First-principles data

Crystal & Symmetry & System & Theory & Remark & Result & experiment \\
\hline
YPt₅Ge & P4/mmm & - & r2SCAN & - & mean Y Bader volume 12.1 Å³; mean Pt Bader volume 19.1 Å³; mean Ge Bader volume 11.1 Å³ & - \\
MgIr2Ga & Fm-3m & - & HSE12 & - & frequency of the lowest Γ-point optical mode (negative values denote imaginary frequencies) 159.5 cm⁻¹ & - \\
LaY3S6 & P21/m & (30-1) surface, ending in S over 2 S & r2SCAN & - & γ_surf 0.7 J/m2 & - \\
LiBa₂Si₃ & Fddd & - & HSE06 + spin-orbit coupling & - & intrinsic Seebeck coefficient at 300 K -310 μV K⁻¹; intrinsic Seebeck coefficient at 600 K -96 μV K⁻¹ & - \\
SrIn₃ & Pmmn & - & r2SCAN & - & Sr 4d contribution to N(EF) in states per eV per Sr atom 0.36; In 5s contribution to N(EF) in states per eV per In atom 0.069; In 5p contribution to N(EF) in states per eV per In atom 0.28 & - \\
Na₃TaF₈ & C2/c & +1% biaxial strain in the (100) plane & r2SCAN & doubtful & electron effective mass 7.47 m_e & - \\
LiWSbO₆ & Pbcn & - & r2SCAN & - & c-axis electron effective mass 0.42 m_e; electron effective mass along a 0.87 m_e; electron mass parallel to the b-axis 2.2 m_e & - \\
HfS3 & Cmcm & O on S's site, site 4c at 0 0.72 0.25 & r2SCAN+rVV10 with HSE06 band edges & - & emission linewidth at 300 K for hole capture by the -2 charge state 0.43 eV & - \\
BiCuSeTe & R-3m & - & GAM & - & volume per atom 30 Å^3/atom & - \\
Ag₂CuAsO₄ & P1 & Hᵢ center & HSE06 & - & (+/0) donor level above the valence band 0.99 eV; donor ionization energy (+/0) 0.11 eV & - \\
LaCu2O4 & I41/a & neutral Cu vacancy, 28-atom cell & PBEsol & - & density of states within about 0.4 eV of the Fermi energy 0.305 states/eV per atom; spin polarisation near the Fermi level 9.88 %; total spin moment per cell 0.885 Bohr magnetons; largest local spin magnetic moment μ_spin 0.219 Bohr magnetons & - \\
Sc6RuBi2 & P-62m & neutral Ru-on-Bi antisite, 27-atom cell, from the pure elements & PBEsol & - & E_f 1.4 eV & - \\
filled skutterudite ThRu₄P₁₂ & - & (211) face, top layer P, then ThRu (out of ThRu₂) and P, from the bulk band edges & HSE06 & - & CBM depth below vacuum 3.8 eV & - \\
Fr₅CuO₂Te & P4/mmm & - & r2SCAN+rVV10 & - & principal EFG component Vzz at the Cu site -10.8 ×10²¹ V/m²; asymmetry parameter of the electric field gradient at Cu 0.00; magnitude of the Cu quadrupole coupling constant 57.6 MHz; highest zero-field quadrupole resonance frequency of the Cu nuclei 28.8 MHz; principal EFG component Vzz at the O site 5.68 ×10²¹ V/m²; asymmetry parameter of the electric field gradient at O 0.00 & - \\
crystalline Hf₃Mo/amorphous Al₂O₃ interface & - & - & r2SCAN with HSE06 band edges & a learned potential made the glass; doubtful & p-type barrier height 4.825 eV & - \\
Mg₃Ag₄Ga & R3̄m & - & r2SCAN & - & Ag 4d contribution to N(EF) in states per eV per Ag atom 0.030; Ga 4s contribution to N(EF) in states per eV per Ga atom 0.078; Ga 4p contribution to N(EF) in states per eV per Ga atom 0.40 & - \\
SrPt₂GaAl & I4̄m2 & (100) face, 4.2 Å film & HSE06 & doubtful: it includes the strain energy of another functional's geometry & γ_surf 1.1 J/m2 & - \\
BaS₃ & P4̄2₁m & - & r2SCAN & - & volume per atom 25 Å^3/atom & BaS3 (P21212): volume = 24.16 Å³/atom (diffraction) \\
Fe₆Ga₂B & P6̄2m & - & HISS & - & net spin moment 1.8 Bohr magnetons per atom & - \\
C10H13AgO2S2 & P-1 & - & r2SCAN+rVV10 & - & C44 8.3 GPa; C55 4.9 GPa; C66 5.3 GPa; C14 -3.6 GPa; C15 -1.3 GPa; C16 1.6 GPa & - \\
MgAg₂In & P4/mmm & - & r2SCAN & - & spectral extent of optical hyperbolicity 0.00 eV; interband ε2 averaged over 800–2500 nm 39 & - \\
Sr₄MnF₁₀ & I4/m & - & r2SCAN+U & - & energy above the ground-state hull 35 meV/atom; ρ 4.34 g/cc & - \\
CuC₄N₂H₄Cl₂ & C2/m & - & r2SCAN+rVV10 & - & exfoliation energy 21.5 meV/Å²; energy cost per atom of exfoliating a layer 41 meV/atom; ionization potential of the 2D sheet 5.99 eV; monolayer EA 4.57 eV & - \\
U₂SbO₂ & I4/mmm & - & r2SCAN & - & volume per atom 20 Å^3/atom & - \\